Computed values

Calculations on C40 MoSi₂ with GGA-PBE yield a volume of 13.5 Å³/atom. Experiment gives MoSi2 (I4/mmm) a volume of 13.42 Å³/atom (diffraction).
Calculations on BaCoO3 [C2/c] (double counting: following, kelvin: 600) with PBEsol+DMFT at 600 K, paramagnetic yield a gap of the paramagnet by DMFT of 0.0 eV, a mass enhancement by DMFT of 4.4, an electronic heat capacity coefficient γ by DMFT, per formula unit of 75.4 mJ/(mol K²), a paramagnet's largest lasting local moment along one axis by DMFT of 0.9 μB and a largest instantaneous local moment along one axis by DMFT of 1.56 μB.
Calculations on K₂NbO₄H [Fdd2, #43] with r²SCAN yield a calculated band gap of 2.36 eV.
Calculations on GeV₂Te₄ [I4̄m2, #119] with GGA-PBEsol yield a net magnetic moment of 0.57 μB/atom.
With GGA-PBE, we obtain for rock-salt CdS a calculated band gap of 0.25 eV. When CdS (greenockite, P63mc) is measured, the band gap is 2.4 eV.
With r²SCAN, we obtain for Pd₂GeTe₆ [P3̄m1, #164] a share of sunlight that a flat surface absorbs of 24 %, a plasmonic quality −ε1/ε2 at 532 nm of 1.54, a reflectance at 532 nm of 79 % and a transmittance of daylight through a film 10 nm thick of 22 %.
With rev-vdW-DF2, we obtain for a sheet of hexagonal graphite (C) (2-layer-thick film) (remark: doubtful: differences from other cells or methods may come from unequal k-meshes, smearings or other settings) a cleavage energy of 0.39 J/m2.
Calculations on layered Cs₃Sb₂I₉ with r2SCAN+rVV10 yield a volume of 45.1 Å³/atom. In experiments on it, the volume is 46.04 Å³/atom (diffraction).
With a learned potential, quasi-harmonic to first order, on a structure that the potential relaxed and DFT didn't, we obtain for NbHoO₄ [C2/c, #15] a mean linear thermal expansion at 300 K by a learned potential of 7.9 10⁻⁶/K, a mean linear thermal expansion from 300 to 1000 K by a learned potential of 9.1 10⁻⁶/K, a mean Grüneisen parameter at 300 K by a learned potential of 1.44 and a thermal pressure coefficient at 300 K by a learned potential of 3.74 MPa/K.
Calculations on CoFeAs [P6̄2m, #189] with r²SCAN yield a root-mean-square Fermi velocity of 1.54 10⁵ m/s and an excess of the majority spin's squared plasma frequency over the minority's of 0.0 eV².
With r2SCAN+rVV10, we obtain for V3F7 [C2/c] a density of 3.97 g/cm³, an energy above competing phases of -5 meV/atom and a cohesive energy of 5.26 eV/atom.
With r2SCAN+rVV10, we obtain for RbN₃ [R3̄m, #166] a formation energy of -0.19 eV/atom. Experiment gives RbN3 (I4/mcm) a formation enthalpy of -0.29 kJ/mol.
Calculations on Bi₃AuCa₅ [P6₃/mcm, #193] with r²SCAN yield a density of 6.29 g/cm³, a cohesive energy of 3.34 eV/atom and a states at Fermi level of 0.06 per eV per atom.
With GGA-PBE, we obtain for full-Heusler AlCrMn₂ a calculated band gap of 0.00 eV.
Calculations on Rh₈ThLuB₈ [P4̄m2, #115] with PBEsol, quasi-harmonic to first order yield a mean linear thermal expansion from 300 to 1000 K by PBEsol of 8.5 10⁻⁶/K, a mean linear thermal expansion at 300 K by PBEsol of 7.4 10⁻⁶/K, a mean Grüneisen parameter at 300 K by PBEsol of 1.86 and a thermal pressure coefficient at 300 K by PBEsol of 5.55 MPa/K.
Calculations on CaIrF6 [R-3] with r²SCAN (remark: the magnetic order is undecided) yield a net magnetic moment of 0.12 μB/atom.
Calculations on MgNaAs [P4/nmm, #129] (+2% (001) biaxial strain) with GGA-PBEsol yield a lowest optical phonon at the zone centre (negative if imaginary) of 72.23 cm⁻¹, a mean lattice thermal conductivity at 300 K of 1.753 W/(m K), a lattice thermal conductivity across the c axis at 300 K of 2.031 W/(m K), a lattice thermal conductivity along the c axis at 300 K of 1.198 W/(m K) and a mean lattice thermal conductivity at 300 K with a single isotope of each element of 1.780 W/(m K).
With GGA-PBEsol, we obtain for Nb (at a pressure of 3 GPa) a lattice constant a of 3.257 Å, a density of 8.930 g/cm³, a mean distance to the nearest neighbour of 2.821 Å, a shortest distance from Nb to its first shell of neighbours of 2.821 Å, a longest distance from Nb to its first shell of neighbours of 2.821 Å and a change in volume of -1.557 %. When Nb (bc cubic, Im-3m) at ambient pressure is measured, the density is 8.57 g/cm³ (293 K). When Nb (body-centred cubic, Im-3m) at ambient pressure is measured, a = 3.3 Å (300 K, X-ray diffraction).
With r²SCAN, we obtain for MoW2O9 [Cmmm] (remark: doubtful) a mean electron effective mass of 0.26 m_e.
Calculations on BaLi₂GeSe₄ [I4̄2m, #121] with r²SCAN yield a hydrostatic piezoelectric coefficient of 0.0 pC/N, a largest piezoelectric shear coefficient of 10.1 pC/N and a largest coupling of a shear thickness vibration of 1.0 %.
Calculations on RhMgH [I4/mmm, #139] with r2SCAN+rVV10 yield a formation energy of -0.46 eV/atom.
With r²SCAN, we obtain for NbAs [I4₁md, #109] a net magnetic moment of 0.00 μB/atom.
Calculations on IrOsCa₂ [Fm3̄m, #225] (ISPIN = 1) with r2SCAN+rVV10 yield a density of 9.99 g/cm³, a cohesive energy of 4.61 eV/atom and a states at Fermi level of 1.303 per eV per atom.
Calculations on Nb₂KS₄ [P6̄m2, #187] with r²SCAN yield a volume of 22.7 Å³/atom.
Calculations on rock-salt ZrN with r²SCAN yield a density of states within about 0.2 eV of the Fermi level of 0.326 states/eV per atom and a mean Fermi velocity of 10.41 10⁵ m/s.
Calculations on Sn₂InCl₅ [C2/m, #12] with r2SCAN+rVV10 yield a net magnetic moment of 0.00 μB/atom.
Calculations on AlBaF₅ [C2/c, #15] with r²SCAN yield a density of 4.39 g/cm³, an energy above competing phases of 44 meV/atom and a cohesive energy of 5.46 eV/atom. In the lab, AlBaF5 (α, orthorhombic, P212121) shows a density of 4.53 g/cm³ (powder).
With r²SCAN, we obtain for BiTe [P-3m1] a formation energy of -0.22 eV/atom. Measurements on BiTe (P-3m1) find a formation enthalpy of -34 kJ/mol (298 K, EMF of concentration cells).
Calculations on UCaF₅ [P2₁2₁2₁, #19] with r²SCAN yield a volume of 14.4 Å³/atom.
Calculations on zinc-blende ZnSe [F-43m] (+2% biaxial strain in the (111) plane) with PBEsol on HSE06 bands with spin–orbit coupling yield an electron mobility at 300 K (mean over directions) of 738.3 cm²/(V s), an electron mobility at 300 K (in the strained plane, on average) of 744.9 cm²/(V s), an electron mobility at 300 K (normal to the strained plane) of 725.0 cm²/(V s), a hole mobility at 300 K (mean over directions) of 95.89 cm²/(V s), a hole mobility at 300 K (in the strained plane, on average) of 55.22 cm²/(V s) and a hole mobility at 300 K (normal to the strained plane) of 177.2 cm²/(V s). Experimentally, ZnSe (F-43m) has a hole mobility of 28 cm²/(V s) (300 K, undoped). Experimentally, unstrained ZnSe (zincblende, F-43m) has an electron mobility of 530 cm²/(V s) (298 K).
With HSE06, we obtain for Ag₃AsO₄ [P4̄3n, #218] a volume of 14.8 Å³/atom. In the lab, it shows a volume of 14.31 Å³/atom (diffraction).
With HSE06, we obtain for Ba2YAlSe5 [P21/m] a calculated least direct gap of 2.15 eV.